DFT results

| compound | case | measured | functional | average volume per atom [Å^3/atom] |
|---|---|---|---|---|
| cubic double perovskite barium zinc tungstate | at p = 4 GPa | Ba2ZnWO6 (Fm-3m) at ambient pressure: volume = 13.37 Å³/atom (diffraction) | PET-OMat-S (machine-learned potential) | 13.6 |